Simulation summary

* 2H-Si, (101̄0) in-plane biaxial strain of -1.5%: WC (remark: doubtful: the gap is so narrow that the bands may be crossed or inverted) computed band gap 0.1 eV; vs expt.: unstrained Si (4-layer polytype, P63/mmc): band gap 1.2 eV (optical transmission)